{"compound": "HfNbIn(110) slab", "space_group": "I4mm, tetragonal", "system": "slab thickness = 7.5 Å", "method": "r2SCAN+D3(BJ)", "average DOS within approximately ±0.2 eV of the Fermi level [states/eV per atom]": 1.278}
{"compound": "Ba5Mg4Ga4", "space_group": "I4/m, tetragonal", "method": "r2SCAN", "5d-projected local density of states at the Fermi level per eV per barium atom": 0.76, "4s-projected local density of states at the Fermi level per eV per gallium atom": 0.020, "4p-projected local density of states at the Fermi level per eV per gallium atom": 1.14}
{"compound": "TaWMoN3", "space_group": "R3", "method": "PET-OMat-S (machine-learned potential)", "remark": "without LO-TO splitting", "top zone-centre optical mode [cm⁻¹]": 544}
{"compound": "Ba(BrO3)2·H2O", "space_group": "C2/c, monoclinic", "method": "r2SCAN", "G [GPa]": 13.3, "Young's modulus E [GPa]": 35.5, "Poisson's ratio": 0.33, "mass per unit volume [g cm⁻³]": 3.95, "B [GPa]": 33.8, "universal anisotropy index A^U": 1.7, "experimental value": "density = 3.99 g/cm³ (monoclinic, 298 K)"}
{"compound": "Sc3PdGa3", "space_group": "Cmcm", "system": "spin-orbit: if heavy", "method": "anisotropic Eliashberg theory in r2SCAN", "superconducting transition temperature from anisotropic Eliashberg theory in r2SCAN, including any correction for spin-orbit coupling [K]": 2.8}
{"compound": "Sr2Ag12Al5", "space_group": "R-3m", "method": "r2SCAN", "r2SCAN electron-phonon resistivity at 300 K in the lowest-resistivity direction, including any SOC correction [μΩ cm]": 15.61}
{"compound": "C2H6N4O4PRb", "space_group": "Fdd2, orthorhombic", "system": "T/K = 300", "method": "r2SCAN+rVV10", "100 × F_cubic/F_harmonic at classical thermal displacements": 14}
{"compound": "Zr2FeZn3", "space_group": "R-3m, rhombohedral", "method": "OFR2", "magnetic moment per atom [μB per atom]": 0.0}
{"compound": "orthorhombic ZnSiN2", "method": "r2SCAN", "cell length a [Å]": 5.235, "cell length b [Å]": 6.254, "unit-cell edge length c [Å]": 5.022, "experimental value": "a = 5.246, b = 6.28, c = 5.022 Å (powder XRD, on the paper's own axes)"}
{"compound": "Ta5Mo2(100) slab", "space_group": "I4/mmm, tetragonal", "system": "slab thickness = 4.8 Å", "method": "r2SCAN", "mean NN distance [Å]": 2.622, "film thickness (nucleus to nucleus) [Å]": 2.968, "minimum interatomic distance [Å]": 2.369}
{"compound": "CsHgBr3", "space_group": "P3_121, trigonal", "system": "hole transport", "method": "r2SCAN+SOC", "Seebeck coefficient at 300 K and a carrier concentration of 1e+18 cm⁻³ [μV/K]": 589, "Seebeck coefficient at 300 K and a carrier concentration of 1e+19 cm⁻³ [μV/K]": 391, "Seebeck coefficient at 300 K and a carrier concentration of 1e+20 cm⁻³ [μV/K]": 200, "Seebeck coefficient at 300 K and a carrier concentration of 1e+21 cm⁻³ [μV/K]": 32}
{"compound": "WAl12", "space_group": "Im-3, cubic", "method": "PBEsol", "enthalpy of formation [eV/atom]": -0.1}
{"compound": "Cmcm CaTi2O4(001) on F-43m BAs(100)", "method": "r2SCAN+rVV10", "shortest nearest-neighbor distance across the interface [Å]": 2.86}
{"compound": "AuInSnSe3", "space_group": "Cmcm, orthorhombic", "system": "electrons as charge carriers", "method": "HSE06+SOC", "maximum power factor per unit relaxation time (PF/τ) at 300 K [×10¹⁰ W/(m K² s)]": 9.7, "maximum power factor per unit relaxation time (PF/τ) at 600 K [×10¹⁰ W/(m K² s)]": 26, "maximum power factor per unit relaxation time (PF/τ) at 900 K [×10¹⁰ W/(m K² s)]": 42}
{"compound": "Cs2Rb4O", "space_group": "I4/mmm", "method": "a learned potential, on a structure that the potential relaxed and DFT didn't", "volume of the MLFF-optimized structure without DFT optimization [Å3/atom]": 66.86, "formation energy from a machine-learning potential on its own relaxed structure without DFT relaxation [eV/atom]": -0.447, "MLP-predicted formation energy with respect to competing phases for a structure relaxed by the MLP only, without DFT [meV per atom]": 49}
{"compound": "SrTiO3", "space_group": "R-3", "system": "+3% biaxial strain in the (10-10) plane, other dimensions held", "method": "rigid-ion Morse (force field)", "strain energy [meV per atom]": 19.35, "avg. in-plane stress (+ = tension) [GPa]": 6.965}
{"compound": "C10H12MnN2O6", "space_group": "C2/c, monoclinic", "method": "r2SCAN+rVV10", "mean Bader charge on nitrogen atoms [e]": -1.31, "mean Bader charge on hydrogen atoms [e]": 0.13, "mean Bader charge on manganese atoms [e]": 1.63, "mean Bader charge on carbon atoms [e]": 0.72, "mean Bader charge on oxygen atoms [e]": -1.30}
{"compound": "Cu2O(AsO4)", "space_group": "Pc, monoclinic", "method": "r2SCAN shifted to the HSE06 gap", "calculated absorption threshold measured from the band-gap energy [eV]": 0.08, "direct optical absorption onset E_onset at 10 μm⁻¹ [eV]": 1.38, "optical absorption coefficient for vertical transitions at a wavelength of 589 nm [per μm]": 41, "photovoltaic efficiency limit of a 0.5 μm film from direct optical transitions [%]": 31.2}
{"compound": "RhPt2B", "space_group": "Pmmn, orthorhombic", "method": "r2SCAN", "principal component of the electric field gradient at the rhodium site [×10²¹ V/m²]": -3.49, "η of the EFG at Rh": 0.41, "principal component of the electric field gradient at the boron site [×10²¹ V/m²]": 0.38, "η of the EFG at B": 0.82, "unsigned quadrupole coupling constant (QCC) of B [MHz]": 0.377, "highest ν_NQR(B) [MHz]": 0.208}
{"compound": "MnPO4", "space_group": "Pnma, orthorhombic", "method": "r2SCAN+U and HSE06", "ε_inf": 3.52, "ionic dielectric constant ε_ion": 5.04, "n": 1.88, "birefringence": 0.149, "sub-gap reflectivity R": 0.093, "electronic part of the polarisability (αel) [Å³ per formula unit]": 7.54, "experimental value": "refractive index = 1.85 (purpurite, single crystal, at 589 nm, least principal value), size of the birefringence = 0.07 (purpurite, at 589 nm)"}
{"compound": "Y2MgN", "space_group": "P6_3/mmc, hexagonal", "method": "r2SCAN", "magnetic moment per atom [μB per atom]": 0.0}
{"compound": "Sn4SI6", "space_group": "C2/m, monoclinic", "method": "r2SCAN+rVV10 shifted to the HSE06 gap", "calculated absorption threshold measured from the band-gap energy [eV]": 0.68, "direct optical absorption onset E_onset at 10 μm⁻¹ [eV]": 2.74, "optical absorption coefficient for vertical transitions at a wavelength of 589 nm [per μm]": 0.085, "photovoltaic efficiency limit of a 0.5 μm film from direct optical transitions [%]": 11.0}
{"compound": "WSTe/Mo0.5W0.5Se2 vdW heterojunction", "method": "r2SCAN+rVV10 with HSE06 band edges", "conduction band step from the bottom layer to the top layer [eV]": 0.633}
{"compound": "ThBC", "space_group": "P4_122, tetragonal", "method": "r2SCAN", "principal component of the electric field gradient at the thorium site [×10²¹ V/m²]": 7.80, "η of the EFG at Th": 0.46, "unsigned quadrupole coupling constant (QCC) of Th [MHz]": 586, "highest ν_NQR(Th) [MHz]": 169, "principal component of the electric field gradient at the boron site [×10²¹ V/m²]": -2.17, "η of the EFG at B": 0.19}